AlWO4 (C2/m, #12) was studied in r2SCAN, where its ΔHf equals -2.71 eV per atom. Cu3SbS4 (Amm2, #38) (Imm2 atomic arrangement) was studied in PBEsol (remark: doubtful: a label or description may not fit the structure that was computed), where its ΔHf equals -0.23 eV per atom. When Cu3SbS4 (I-42m) is measured, the formation enthalpy is -248 kJ/mol (powder, 298 K, EMF). Within r2SCAN+U, K3ZnNi2F9 (P4/mmm) is found to have a ΔHf of -2.73 eV per atom. Within r2SCAN+rVV10, NaAg2PuCl6 (R-3, #148) is found to have a ΔHf of -1.66 eV per atom. Within r2SCAN, Ca2MgAsP (Cmc2_1, #36) is found to have a ΔHf of -1.26 eV per atom. Within r2SCAN+rVV10, BaGa2Sb2 (R-3m, #166) is found to have a ΔHf of -0.60 eV per atom. Within r2SCAN, Bi10SiF6 (P-1, #2) is found to have a ΔHf of -1.30 eV per atom. WNi2Pd5 (Pbam, #55) was studied in r2SCAN, where its ΔHf equals -0.01 eV per atom.